Simulation summary

NH4LaS2O8 (P21/m, monoclinic) was studied in r2SCAN, where its energy above the ground-state hull equals 0.0 meV/atom, its atomization energy per atom equals 4.59 eV atom⁻¹ and its crystal density equals 3.26 g/cm³.

Within r2SCAN, TiPrN2 (Pmmn, orthorhombic) is found to have a r2SCAN Fermi-surface spread of the superconducting gap Δ_k, including any spin-orbit correction of 54 %, a London magnetic penetration depth of the defect-free crystal (r2SCAN plus any SOC correction) of 71 nm, an intrinsic coherence length ξ_0 (r²SCAN, SOC-corrected where applicable) of 26 nm, an electron–phonon coupling constant times mean square phonon energy (r2SCAN, including any spin–orbit correction) of 1152 meV² and a logarithmically averaged phonon energy ħω_log of 23.3 meV.

Ba2Zn2SnAs (P-6m2) (on the lattice of Ba2Au2SnAs) was studied in r2SCAN, where its computed band-gap energy equals 0.00 eV.

Within r2SCAN, Sn2Mn8B3 (Pmmn, orthorhombic) is found to have a number of electrons in occupied 2p states per B atom of 2.8 and an E_F-referenced center of mass of the occupied B 2p partial DOS of -4.41 eV.

Conduction electrons in Pb2O3 (Cmcm, orthorhombic) was studied in HSE06 with spin–orbit coupling, where its thermopower S with 1e+18 carriers/cm³ at 900 K equals -541 μV K⁻¹, its thermopower S with 1e+19 carriers/cm³ at 900 K equals -345 μV K⁻¹ and its thermopower S with 1e+20 carriers/cm³ at 900 K equals -164 μV K⁻¹.

Bi2Ag5Br12 (P-1, triclinic) was studied in r2SCAN+rVV10, where its plasma frequency equals 1.01 eV, its root mean square (RMS) electron velocity on the Fermi surface equals 2.14 ×10⁵ m/s, its ρλ equals 115 ×10⁻¹⁶ Ω m², its minimum unscreened plasma frequency equals 0.10 eV, its ħω_p (max) equals 1.51 eV and its electrical resistivity times electron mean free path (ρ·λ) for transport along the best axis equals 59.2 ×10⁻¹⁶ Ω m².

Bi2GdO4Br (P4/mmm, tetragonal) (600 K) was studied in r2SCAN, where its lattice thermal conductivity equals 3.1 W/(m·K), its lattice contribution to thermal conductivity in the isotopically pure limit equals 3.1 W/(m·K), its lattice thermal conductivity of a polycrystal with 100 nm grains equals 2.6 W/(m·K), its lattice thermal diffusivity α_L equals 1.4 mm²/s, its volumetric heat capacity at constant volume equals 2.25 MJ/(m³ K) and its C_v-weighted anharmonic phonon linewidth as % of frequency equals 6.6.

Within r2SCAN, BaPt2Ga4 (Immm) is found to have a root mean square electron velocity on the Fermi surface of 0.76 ×10⁶ m/s, an electron–phonon coupling-weighted log-average phonon energy ħω_log of 12 meV, an Allen–Dynes root-mean-square phonon frequency ω_2 of 15 meV, an EPC constant λ × second moment of the phonon energy ⟨ω²⟩ of 89 meV², a phonon energy at 50% of the integrated e-ph coupling strength λ of 12 meV and an energy of the highest-frequency phonon mode of 26 meV.

Within r2SCAN, NbScO4 (C2/m, monoclinic) (remark: without LO-TO splitting) is found to have a top zone-centre optical mode of 869 cm⁻¹.

In4Zn2Ba3 (C2/m, monoclinic) was studied in r2SCAN, where its enthalpy of formation equals -0.49 eV atom⁻¹.

Carbon substituting for oxygen in GaCdON (Pca21, orthorhombic) (in equilibrium with the host's decomposition products) was studied in r2SCAN with HSE06 band edges (remark: further charges may be stable), where its E_form (E_F at midgap) equals 3.24 eV.

Within r2SCAN shifted to the HSE06 gap with spin–orbit coupling, CsPbI2Cl (P4/mmm) is found to have a n(E ⊥ c) at 589 nm of 2.90 and an index of refraction along c at a wavelength of 589 nm of 2.21.

Zn2PN3 (Cmc21) was studied in r2SCAN, where its root-mean-square displacement of zinc atoms along a at 298 K equals 0.071 Å, its root-mean-square displacement of zinc atoms along b at 298 K equals 0.070 Å, its square root of the c-axis mean-square displacement (MSD) of Zn at 298 K equals 0.071 Å, its root-mean-square displacement of phosphorus atoms along a at 298 K equals 0.053 Å, its root-mean-square displacement of phosphorus atoms along b at 298 K equals 0.051 Å and its square root of the c-axis mean-square displacement (MSD) of P at 298 K equals 0.051 Å.

Within HSE06, interstitial Li in alpha-quartz SiO2 (P3221) is found to have a total magnetic moment in charge state +1 of 0 μB.

In2CdSe4 (I-42m, tetragonal) was studied in r2SCAN+rVV10 (remark: without LO-TO splitting), where its top zone-centre optical mode equals 218 cm⁻¹.

Within r2SCAN, Sn2Pt2NbY (Pmn21, orthorhombic) is found to have an average longitudinal optical (LO) phonon energy of 21 meV.

Within r2SCAN with HSE06 band edges, magnesium substituting for scandium in TaScO4 (Pnc2, orthorhombic) (remark: further charges may be stable) is found to have a zero-phonon energy for electron capture at a centre of charge 0 of 4.27 eV, a Franck-Condon shift d_FC for capture of an electron by a center of charge 0 of 1.29 eV, an average vibrational quantum for electron capture by a centre of charge 0 of 58 meV, a lower-bound estimate of the Huang–Rhys parameter S for electron trapping in charge state 0 of 22.2, a classical nonradiative multiphonon (NMP) barrier for electron capture in charge state 0 of 1.72 eV and a PL peak position for radiative electron capture by the 0 charge state of 2.98 eV.

SnSi5C6 (P3m1) was studied in PBEsol, where its optical anisotropy Δn (n_e − n_o) equals 0.086.

Within r2SCAN with spin–orbit coupling, valence-band holes in alpha-BiB3O6 (C2, monoclinic) is found to have a peak relaxation-time-normalized power factor at 300 K of 8.7 ×10¹⁰ W/(m K² s), a peak relaxation-time-normalized power factor at 600 K of 18 ×10¹⁰ W/(m K² s) and a peak relaxation-time-normalized power factor at 900 K of 27 ×10¹⁰ W/(m K² s).

VLi2NaSe4 (I-42m, tetragonal) was studied in r2SCAN+rVV10, where its ab-plane effective electron mass equals 1.7 m₀ and its electron effective mass along the c axis equals 2.0 m₀.

PdCr3 (Pm-3n, cubic) was studied in r2SCAN, where its maximum local magnetic moment equals 2.96 μB, its spontaneous magnetization equals 0.00 T, its magnitude of the spin polarization at the Fermi level equals 0.00 % and its energetic preference for ferromagnetism over the lowest-lying alternative ordering equals -478.5 meV per magnetic atom.

HP-Bi2O3 (P31c, trigonal) was studied in optB86b-vdW, where its volume equals 15.7 Å3/atom. Experimentally, Bi2O3 (P-421c) has a volume of 16.91 Å³/atom (diffraction).

Be on Al's site in 4H-AlN (P63mc) (site 2b at 1/3 2/3 0.25) was studied in r2SCAN with HSE06 band edges (remark: further charges may be stable), where its ε(0/-) − E_v equals 1.44 eV and its E_c − ε(0/-) equals 3.87 eV.

CmSbBr6 (C2, monoclinic) was studied in r2SCAN+rVV10, where its size of the spin moment μ_S per curium atom with spin-orbit interaction included equals 6.58 μB and its total m_s (with SOC) equals 6.84 μB per formula unit.

In2Zn3S6 (P3m1, trigonal) was studied in r2SCAN+rVV10 and r2SCAN (remark: signs depend on the cell's orientation), where its piezoelectric stress coefficient e15 equals -0.12 C/m2, its piezoelectric stress coefficient e22 equals -0.04 C/m2, its piezoelectric stress coefficient e31 equals -0.22 C/m2 and its piezoelectric stress coefficient e33 equals -0.79 C/m2.

InPt2Pr2 (P4/mbm, tetragonal) was studied in r2SCAN (remark: 4f moments left out), where its magnetization M equals 0.00 μB/atom.

ThGeS (I4/mmm) was studied in r2SCAN, where its E_F-referenced center of mass of the occupied Ge 4p partial DOS equals -2.47 eV, its number of electrons in occupied 3p states per S atom equals 4.5 and its E_F-referenced center of mass of the occupied S 3p partial DOS equals -4.26 eV.

Within r2SCAN+rVV10, Fr5CuO2Te (P4/mmm) is found to have an energy above the ground-state hull of 0.0 meV/atom, a crystal density of 6.34 g/cm³ and a DFT+SOC formation energy of -1.158 eV atom⁻¹.

Zr2CrTl2Se6 (C2/m, monoclinic) was studied in HSE06, where its computed band-gap energy equals 0.76 eV.

half-Heusler NbFeSb (110) on a tetragonal Dy2O2Te (103) substrate was studied in r2SCAN+rVV10, where its work of separation equals 1.33 J m⁻², its shortest film–substrate distance equals 2.08 Å and its dipole-induced potential shift at the interface equals 0.73 eV.

Within r2SCAN, PtPd3Tl2S6 (P-3m1, trigonal) is found to have an energy above the ground-state hull of 0.0 meV/atom, an atomization energy per atom of 3.82 eV atom⁻¹, a crystal density of 6.99 g/cm³ and a DFT+SOC formation energy of -0.474 eV atom⁻¹.

Cd3MgSe4 (P-43m, cubic) was studied in derived from HSE06, and from the study of doping limits (r2SCAN+rVV10, against HSE06's band edges), where its separation of the n-type and p-type Fermi-level pinning energies equals 2.59 eV.